Calculated properties

Q: What does G0W0@r2SCAN, before the exciton give for ScNbO4 (I41md)?
A: The computed band gap by G0W0, before the exciton is 4.37 eV.

Task: estimate the DFT (r2SCAN) result for CeMn4S8 (R-3m).
Answer: energy of formation -1.11 eV per atom

Task: estimate the DFT (r2SCAN) result for Y4Pt2In5 (P2/m).
Answer: states at the Fermi level 0.56 per eV per atom

Task: estimate the hybrid DFT (HSE06) result for Na4SiO4 (P-1, #2).
Answer: volume 12.8 Å³ per atom
Experiment gives it a volume of 12.71 Å³/atom (diffraction).

Q: What does hybrid DFT (HSE06) give for LiScSiO4 (Pnma, #62)?
A: The computed least direct gap is 6.65 eV.

Q: What does DFT (r2SCAN) give for TiMoZn2 (P4/mmm, #123)?
A: The reflectance (450 nm) is 57 %, the reflectance (550 nm) is 56 %, the reflectance (633 nm) is 55 % and the reflectance (650 nm) is 55 %.

Q: What does r2SCAN+U give for Cs2Ni(SO4)2·6H2O (P21/c)?
A: The mean Bader charge (Cs) is 0.91 e, the mean Bader charge (Ni) is 1.42 e, the mean Bader charge (H) is 0.64 e, the mean Bader charge (S) is 4.06 e and the mean Bader charge (O) is -1.36 e.

Task: estimate the AFQMC on cohesion (with the RPA's size correction) result for KMgP (P63/mmc).
Answer: cohesive energy by AFQMC 2.62 eV per atom and share of the cohesive energy that comes from correlation 43 %

Task: estimate the DFT (r2SCAN) result for RhAsTe (P213, #198).
Answer: distance to the next valence band 0.32 eV

Task: estimate the r2SCAN+rVV10 result for ordered Cs1.5Rb0.5NaAs (P3m1, #156).
Answer: elastic constant (C11) 29.1 GPa, elastic constant (C12) 11.1 GPa, elastic constant (C13) 10.0 GPa, elastic constant (C33) 16.8 GPa, elastic constant (C44) 10.3 GPa and elastic constant (C14) 0.1 GPa

Q: What does hybrid DFT (HSE06) give for the point defect O_{Sb} in ordered AlSb0.125As0.875 (F-43m, #216)?
A: The transition level above valence band (+1/0) is 1.19 eV, the transition level below conduction band (+1/0) is 0.50 eV and the transition level below conduction band (0/-1) is 0.37 eV.

Q: What does r2SCAN+rVV10 give for Ni3Ge (111) [Pm-3m] deposited on PdCu3 (111) [Pm-3m]?
A: The work of separation is 3.81 J/m², the shortest distance across is 2.46 Å and the contact potential is -0.05 eV.

Task: estimate the GW (G0W0@r2SCAN) result for BaSrSiSe4 (P21/m, #11).
Answer: computed least direct gap 4.08 eV, quasiparticle weight at valence top 0.79, quasiparticle weight at conduction bottom 0.82, computed band gap with spin-orbit coupling 3.90 eV and computed least direct gap with spin-orbit coupling 4.07 eV

Task: estimate the DFT (r2SCAN) result for SrMg6Zn2 (P4/mmm, #123).
Answer: field gradient Vzz (Sr) 2.01 ×10²¹ V/m², field gradient's asymmetry (Sr) 0.00, quadrupole coupling size (Sr) 14.9 MHz, highest NQR line (Sr) 2.48 MHz, field gradient Vzz (Zn) -1.13 ×10²¹ V/m² and field gradient's asymmetry (Zn) 0.00

Q: What does DFT (r2SCAN) give for Sc3RhCu (Cmcm, #63)?
A: The states at the Fermi level per eV per atom of its element (Sc 3d) is 0.77, the states at the Fermi level per eV per atom of its element (Rh 4d) is 0.26 and the states at the Fermi level per eV per atom of its element (Cu 3d) is 0.14.

Q: What does DFT (r2SCAN) give for Y3NbAl8 (R3m, #160)?
A: The energy of formation is -0.49 eV per atom.

Q: What does r2SCAN50 give for MgHg2BeZn2S6 (Cm, #8)?
A: The computed band gap is 4.78 eV.

Q: What does DFT (PBEsol) give for Ta3TiC2 (P-3m1, #164)?
A: The energy of formation is -0.66 eV per atom.

Q: What does DFT (r2SCAN) give for YSiBO5 (P31, #144)?
A: The rms displacement along one axis at 0 K (Y) is 0.036 Å, the rms displacement along one axis at 0 K (Si) is 0.039 Å, the rms displacement along one axis at 0 K (B) is 0.049 Å and the rms displacement along one axis at 0 K (O) is 0.054 Å.

Task: estimate the DFT (r2SCAN) result for cubic Ni4N.
Answer: net moment 0.17 μB per atom

Q: What does r2SCAN+rVV10 give for K2SrMgBr6 (P21/c, #14)?
A: The electron density of states mass is 0.34 m_e, the effective density of conduction states at 300 K is 5e+18 per cm³, the distance to the next conduction band is 0.47 eV, the hole mass is 7.2 m_e, the hole density of states mass is 11 m_e and the effective density of valence states at 300 K is 9.6e+20 per cm³.

Task: estimate the DFT (r2SCAN) result for CrMnFe2 (Immm, #71).
Answer: net moment 1.47 μB per atom

Task: estimate the r2SCAN with HSE06 band edges result for BiRu/amorphous HfO2 (remark: a learned potential made the glass; doubtful).
Answer: hole barrier 3.47 eV

Q: What does r2SCAN+rVV10 give for RbTl2SeF (P21/m, #11)?
A: The computed band gap is 1.18 eV.